Simulation summary

## Y6C3S2 in C2/m
r²SCAN results
energy above hull: 0.0 meV/atom
cohesive energy: 6.10 eV/atom
states at Fermi level: 0.31 per eV per atom
unenhanced Sommerfeld coefficient: 8.0 mJ/(mol K²)
density: 4.69 g/cm³

## YBi2Cu2O4Se2 in I4/mmm
r²SCAN results
energy above hull: 0.0 meV/atom
cohesive energy: 4.53 eV/atom
states at Fermi level: 0.21 per eV per atom
unenhanced Sommerfeld coefficient: 5.4 mJ/(mol K²)
density: 7.65 g/cm³
formation energy with spin-orbit coupling: -1.461 eV/atom
experimental value: Sommerfeld coefficient = 3.6 mJ/(mol K²) (in a sample slightly short of selenium, at a low temperature, from the heat capacity, on a polycrystal)

## U2PtCu3Si4 in P-4m2
r²SCAN results
energy above hull: 4 meV/atom
cohesive energy: 5.26 eV/atom
states at Fermi level: 0.39 per eV per atom
unenhanced Sommerfeld coefficient: 9.2 mJ/(mol K²)
density: 9.95 g/cm³
formation energy with spin-orbit coupling: -0.563 eV/atom

## Al2Ni3Mg in P4/mmm
r²SCAN results
energy above hull: 3 meV/atom
cohesive energy: 4.32 eV/atom
states at Fermi level: 0.48 per eV per atom
unenhanced Sommerfeld coefficient: 6.84 mJ/(mol K²)
density: 5.66 g/cm³

## Zn3PdCa3 in C2/m
r²SCAN results
energy above hull: 23 meV/atom
cohesive energy: 2.52 eV/atom
states at Fermi level: 0.54 per eV per atom
unenhanced Sommerfeld coefficient: 8.89 mJ/(mol K²)
density: 4.25 g/cm³

## CrSm8Te13Cl in Cmc2_1
r2SCAN+rVV10 results
energy above hull: 0.0 meV/atom
states at Fermi level: 0.05 per eV per atom
unenhanced Sommerfeld coefficient: 2.8 mJ/(mol K²)
density: 7.23 g/cm³
net moment without 4f moments: 2.98 μB per formula unit
formation energy with spin-orbit coupling: -1.642 eV/atom

## La5Sb in Cmmm
r²SCAN results
energy above hull: 112 meV/atom
cohesive energy: 4.13 eV/atom
states at Fermi level: 1.14 per eV per atom
unenhanced Sommerfeld coefficient: 16.14 mJ/(mol K²)
density: 6.69 g/cm³
formation energy with spin-orbit coupling: -0.428 eV/atom

## Pt5HfSc4 in P4/mmm
r²SCAN results
energy above hull: 55 meV/atom
cohesive energy: 6.33 eV/atom
states at Fermi level: 0.65 per eV per atom
unenhanced Sommerfeld coefficient: 15.3 mJ/(mol K²)
density: 12.37 g/cm³
formation energy with spin-orbit coupling: -1.223 eV/atom

## ZnPt6Ni2 in P4_2/mnm
r²SCAN results
energy above hull: 22 meV/atom
cohesive energy: 5.20 eV/atom
states at Fermi level: 0.71 per eV per atom
unenhanced Sommerfeld coefficient: 15.12 mJ/(mol K²)
density: 17.7 g/cm³
formation energy with spin-orbit coupling: -0.197 eV/atom

## CuSmSb2 in P4/nmm
r²SCAN results
remark: 4f levels left out
energy above hull: 0.0 meV/atom
states at Fermi level: 0.29 per eV per atom
unenhanced Sommerfeld coefficient: 2.76 mJ/(mol K²)
density: 8.08 g/cm³
formation energy with spin-orbit coupling: -0.756 eV/atom

## Ca2MgIr3Ga4 in P-4m2
r²SCAN results
energy above hull: 62 meV/atom
cohesive energy: 4.44 eV/atom
states at Fermi level: 0.44 per eV per atom
unenhanced Sommerfeld coefficient: 10.3 mJ/(mol K²)
density: 8.54 g/cm³
formation energy with spin-orbit coupling: -0.569 eV/atom

## ordered MnSb0.75As0.25 in P-6m2
r²SCAN results
energy above hull: 29 meV/atom
cohesive energy: 3.19 eV/atom
states at Fermi level: 0.42 per eV per atom
unenhanced Sommerfeld coefficient: 1.98 mJ/(mol K²)
density: 6.63 g/cm³
formation energy with spin-orbit coupling: -0.258 eV/atom

## V2Hf in P6_3/mmc
r²SCAN results
energy above hull: 21 meV/atom
cohesive energy: 5.21 eV/atom
states at Fermi level: 1.43 per eV per atom
unenhanced Sommerfeld coefficient: 10.11 mJ/(mol K²)
density: 9.31 g/cm³
formation energy with spin-orbit coupling: 0.015 eV/atom
experimental value: V2Hf (Laves C15, Fd-3m): density = 9.3 g/cm³; V2Hf (Laves phase, Fd-3m): Sommerfeld coefficient = 65.1 mJ/(mol K²)

## IrFrO3 in P6_3/mmc
r²SCAN results
energy above hull: 0.0 meV/atom
states at Fermi level: 0.47 per eV per atom
unenhanced Sommerfeld coefficient: 5.50 mJ/(mol K²)
density: 8.12 g/cm³
formation energy with spin-orbit coupling: -1.163 eV/atom

## ordered VFeCoGe0.5Si0.5 in P-4m2
r²SCAN results
energy above hull: 88 meV/atom
cohesive energy: 4.88 eV/atom
states at Fermi level: 0.30 per eV per atom
unenhanced Sommerfeld coefficient: 2.80 mJ/(mol K²)
density: 7.90 g/cm³

## InPt2Ba in P6_3/mmc
r²SCAN results
energy above hull: 37 meV/atom
cohesive energy: 4.73 eV/atom
states at Fermi level: 0.37 per eV per atom
unenhanced Sommerfeld coefficient: 3.48 mJ/(mol K²)
density: 10.24 g/cm³
formation energy with spin-orbit coupling: -0.740 eV/atom